First-principles data

Within r2SCAN+rVV10, (NH4)2S2O8 (space group No. 14) is found to have a first moment of the normalized nitrogen partial phonon density of states of 634 cm-1, a first moment of the normalized hydrogen partial phonon density of states of 1740 cm-1, a first moment of the normalized sulfur partial phonon density of states of 662 cm-1 and a first moment of the normalized oxygen partial phonon density of states of 494 cm-1.

Within r2SCAN meta-GGA, the Y4AuAl12 (111) surface (space group No. 229) (top layer 3 Al, then Y4Al6) is found to have a workfunction of 4.23 eV.

cubic rubidium magnesium fluoride was studied in r2SCAN shifted to the HSE06 gap, where its lowest photon energy with direct absorption coefficient α_dir ≥ 10 μm⁻¹ equals 10.27 eV, its optical absorption coefficient for vertical transitions at a wavelength of 589 nm equals 0.00 per μm and its ideal solar cell efficiency η (thickness L = 0.5 μm, direct absorption) equals 0.0 %.

Within r2SCAN meta-GGA, YPdSn2 (space group No. 129) is found to have an imaginary part of the dielectric constant due to interband transitions at 0.5 eV of 64, an imaginary part of the dielectric constant due to interband transitions at 0.75 eV of 61, an imaginary part of the dielectric constant due to interband transitions at 1 eV of 59, an imaginary part of the dielectric constant due to interband transitions at 1.25 eV of 43, an imaginary part of the dielectric constant due to interband transitions at 1.5 eV of 23 and an imaginary part of the dielectric constant due to interband transitions at 2 eV of 11.

Hf3AuAl3Si2 (space group P-62m) was studied in MACE-MPA-0 (machine-learned potential), where its lowest q = 0 optical phonon frequency ν_opt (minus sign if imaginary) equals 71.05 cm-1.

Within LAK, Cr2Ru (space group No. 227) is found to have a calculated energy gap of 0.00 eV.

Within r2SCAN meta-GGA, CaZn2Sn2 (space group No. 11) is found to have an imaginary part of the dielectric constant due to interband transitions at 0.5 eV of 39, an imaginary part of the dielectric constant due to interband transitions at 0.75 eV of 20, an imaginary part of the dielectric constant due to interband transitions at 1 eV of 17, an imaginary part of the dielectric constant due to interband transitions at 1.25 eV of 18, an imaginary part of the dielectric constant due to interband transitions at 1.5 eV of 24 and an imaginary part of the dielectric constant due to interband transitions at 2 eV of 25.

Within HSE06 hybrid DFT, CsRbV2N4 (space group No. 216) (+2% [110] uniaxial strain) is found to have a calculated energy gap of 1.25 eV.

Within HSE06 with spin–orbit coupling, electrons in the conduction band of Y2GeO5 (yttrium oxyorthogermanate) (space group No. 62) is found to have a maximum power factor per unit relaxation time (PF/τ) at 300 K of 2.8 ×10¹⁰ W/(m K² s), a maximum power factor per unit relaxation time (PF/τ) at 600 K of 7.5 ×10¹⁰ W/(m K² s) and a maximum power factor per unit relaxation time (PF/τ) at 900 K of 13 ×10¹⁰ W/(m K² s).

Within r2SCAN meta-GGA, YScZr2N4 (space group No. 74) is found to have an intensity reflection coefficient at 450 nm of 10 %, an intensity reflection coefficient at 550 nm of 54 %, an intensity reflection coefficient at 633 nm of 83 % and an intensity reflection coefficient at 650 nm of 85 %.

Within r2SCAN with HSE06 band edges, N on O's site in Bi2Al4O9 (space group Pbam) (site 4g at 0.14 0.07 0) (remark: further charges may be stable) is found to have a no-phonon line energy for electron trapping by the defect in charge state 0 of 2.38 eV, a structural relaxation energy after a defect of charge 0 captures an electron of 0.99 eV, a mean phonon energy of the q → q − 1 electron-capture transition with q = 0 of 61 meV, a Huang–Rhys factor (lower bound) for electron capture in the 0 charge state of 16.4, a classical barrier for nonradiative electron capture in the 0 charge state of 0.48 eV and a peak emission energy Eem for electron capture at charge 0 (if radiative) of 1.38 eV.

NbTe4 (space group P4/mcc) was studied in DFT (PBEsol), where its volume equals 28.3 A^3/atom. As measured, it has a volume of 27.67 Å³/atom (diffraction).

wurtzite BAs (space group P63mc) was studied in r2SCAN meta-GGA, where its energy above the convex hull equals 30 meV/atom, its cohesive energy equals 4.62 eV per atom and its ρ_calc equals 5.21 g/cc. As measured, BAs (zincblende, F-43m) has a density of 5.22 g/cm³ (300 K).

NiP (nickel monophosphide) (space group No. 61) was studied in r2SCAN meta-GGA, where its bulk modulus equals 163 GPa.

CaNi3Ga2 (space group No. 191) was studied in r2SCAN meta-GGA, where its DOS at the Fermi level equals 0.28 per eV per atom.

BePH3 (space group No. 5) was studied in HSE06 hybrid DFT, where its calculated energy gap equals 4.12 eV.